First-principles data

At the r²SCAN level, niobium nickel aluminum silicide (Nb3NiAl3Si2) (space group P-62m) shows a principal EFG component Vzz at the Si site of -1.39 ×10²¹ V/m² and an asymmetry parameter of the electric field gradient at Si of 0.00.

According to HSE06, NiPS (space group P213) has a largest magnitude of the magnetisation integrated over one Ni-centred atomic sphere of 1.02 μ_B.

According to r²SCAN+rVV10, magnesium gallium chloride (MgGa2Cl6) (space group C2/c) has a minimum Ga–Cl interatomic distance of 2.17 Å and a minimum Mg–Cl interatomic distance of 2.39 Å.

According to r²SCAN, lanthanum copper silicide (LaCu3Si) (space group I4mm) has a principal EFG component Vzz at the La site of 2.51 ×10²¹ V/m², an asymmetry parameter of the electric field gradient at La of 0.14, a La quadrupolar coupling constant CQ (absolute value) of 12.5 MHz, a maximum lanthanum nuclear quadrupole resonance (NQR) frequency of 2.67 MHz, a principal EFG component Vzz at the Si site of 1.46 ×10²¹ V/m² and an asymmetry parameter of the electric field gradient at Si of 0.01.

According to r²SCAN, calcium magnesium silicide (CaMgSi) (space group P2_1/m) has an E_hull of 8 meV/atom, a cohesive energy of 3.32 eV atom⁻¹ and a ρ of 2.25 g/cc.

At the r²SCAN+rVV10 with HSE06 band edges level, Cl on S's site in I-Cu2WS4 (space group I-42m) shows a ZPL energy for hole capture by the 0 charge state of 1.34 eV, a dFC (hole capture, initial charge state 0) of 0.21 eV, an average phonon energy for hole capture in charge state 0 of 30 meV, a lower bound on the HR factor for hole capture at charge 0 of 7.1, a classical energy barrier for hole capture by multiphonon emission at charge 0 of 1.52 eV and an emission maximum assuming radiative hole capture by a center of charge 0 of 1.13 eV.

At the r²SCAN+rVV10 level, V2Te (space group P4/nmm) shows an average Bader volume per V atom of 13.0 Å³ and an average Bader volume per Te atom of 28.9 Å³.

According to r²SCAN, Ce2Tc2Ge2C (space group C2/m) has a principal EFG component Vzz at the Tc site of -2.40 ×10²¹ V/m², an asymmetry parameter of the electric field gradient at Tc of 0.21, a Tc quadrupolar coupling constant CQ (absolute value) of 7.47 MHz, a maximum technetium nuclear quadrupole resonance (NQR) frequency of 1.24 MHz, a principal EFG component Vzz at the Ge site of 10.8 ×10²¹ V/m² and an asymmetry parameter of the electric field gradient at Ge of 0.38.

According to r²SCAN+rVV10+SOC, ScHfZr3 intermetallic (space group Cm) ((001) biaxial strain, ε = +0.8%) has a computed electronic band gap of 0.0 eV.

In experiments on CdGeAs2 (I-42d), the refractive index is 3.58 (chalcopyrite), the electronic permittivity is 12.867 (chalcopyrite, along c) and the size of the birefringence is 0.1167 (at 2880 nm, optically positive, prism). At the r²SCAN+rVV10 shifted to the HSE06 gap level, chalcopyrite CdGeAs2 shows a n∞ of 3.64, a high-frequency relative permittivity of 13.2, a n at 589 nm of 4.68, a long-wavelength birefringence of 0.109, a birefringence Δn at 589 nm of 0.144 and a direct-transition absorption onset at α = 1 × 10⁴ cm⁻¹ of 0.76 eV.

According to r²SCAN, copper titanium sulfide (Cu3TiS4) (space group P-43m) has a magnetic polarization J of 0.059 T and a spin polarisation at the Fermi level of -60 %.

At the HSE06 level, C replacing O (C_O) in Ba3Sb2O (space group Pbam) (remark: further charges may be stable) shows a (0/-1) charge transition level above the VBM of 0.24 eV and a (0/-1) charge transition level below the CBM of 0.71 eV.

At the the study of a defect (r²SCAN+rVV10, against HSE06's band edges) level, interstitial O in MgHg4S5 (space group I-4m2) shows an E_f(defect) at EF = (EV + EC)/2 for the most favorable chemical potentials of 1.73 eV and a ΔEf of the interstitial (EF at mid-gap, μ of the pure element) of -0.94 eV.

At the GGA-PBEsol level, the (11-20) surface plane of barium gold phosphide (Ba2AuP) (space group R-3m) (slab thickness = 4.6 Å) shows a surface electron affinity (EA) of 2.1 eV.

At the r²SCAN level, Sc12C5N (space group C2/m) shows a number of electrons outside the atoms per formula unit of 0.82.

According to r²SCAN, NaLi2VS2Se2 (space group Cmm2) has an electron effective mass of 2.09 m₀.

At the r²SCAN level, La8RhPt2 intermetallic (space group C2/m) shows a principal EFG component Vzz at the Rh site of -7.13 ×10²¹ V/m² and an asymmetry parameter of the electric field gradient at Rh of 0.54.

At the r²SCAN+rVV10 level, Ag(XeF2)2(PF6) (space group I4/mcm) shows a F c-axis RMS displacement at 298 K of 0.184 Å and a u_rms of F perpendicular to c at 298 K of 0.184 Å.

At the HSE06 level, rubidium silver zinc oxide (RbAgZnO2) (space group I4mm) (at the lattice parameters of RbKZnO2) shows an avg. NN distance rNN of 2.105 Å and an avg. NN distance at the Ag site (5 neighbors) of 2.862 Å.

According to r²SCAN+rVV10, Rb3Sc2NpTe6 (space group C2/m) has a magnetization M of 0.0 Bohr magnetons per atom.

According to r²SCAN+rVV10, lithium mercury gallium chloride (LiHg2GaCl4) (space group Fddd) has a minimum Ga–Cl interatomic distance of 2.19 Å, a minimum Li–Cl interatomic distance of 2.41 Å and a minimum Hg–Cl interatomic distance of 3.53 Å.

According to r²SCAN, SrAuZn2Al intermetallic (space group I4mm) has a ΔEf of -0.4 eV atom⁻¹.

At the r²SCAN level, Pd12Pt3In intermetallic (space group P4/mmm) shows a computed electronic band gap of 0.0 eV.

At the r²SCAN level, SrCaZn2 intermetallic (space group Amm2) shows an ε″ (interband, 0.5 eV) of 55, an ε″ (interband, 0.75 eV) of 41, an ε″ (interband, 1 eV) of 26, an ε″ (interband, 1.25 eV) of 19, an ε″ (interband, 1.5 eV) of 13 and an ε″ (interband, 2 eV) of 6.5.

According to r²SCAN, the (10-10) surface plane of hafnium silicide (Hf5Si3) (space group P6_3/mcm) (HfSi termination above Hf) has an electron work function of 3.7 eV.

At the r²SCAN level, VAuGa intermetallic (space group P4/nmm) shows a magnetization M of 0.0 Bohr magnetons per atom.

According to r²SCAN, V2MoCr8 intermetallic (space group C2/m) has a shortest Cr–Cr distance of 2.55 Å, a minimum Mo–Cr interatomic distance of 2.57 Å and a minimum V–Cr interatomic distance of 2.57 Å.

At the r²SCAN+rVV10 level, TlSb2Cl7 (space group P-1) shows a principal EFG component Vzz at the Tl site of 4.06 ×10²¹ V/m² and an asymmetry parameter of the electric field gradient at Tl of 1.

At the r²SCAN+rVV10 level, La8NTe3S3 (space group R-3m) shows a logarithmic volume derivative of the magnetic moment of 0.64 and a bulk modulus of 63.1 GPa.

At the MACE-MPA-0 (machine-learned potential) level, Mg3ZnSi2O8 (space group Cm) (uniaxial strain ∥ [001]: +3%) shows a total energy per atom referenced to zero strain of 6.702 meV/atom and an axial stress under uniaxial loading (tensile positive) of 7.748 GPa.

According to WC, magnesium scandium iridium germanide (MgScIrGe) (space group F-43m) has a computed direct gap Eg,dir of 0.618 eV.

At the r²SCAN + spin-orbit coupling level, chalcopyrite ZnSiAs2 (space group I-42d) shows a S (undoped, τ ∝ 1/DOS, 900 K) of 173 μV/K.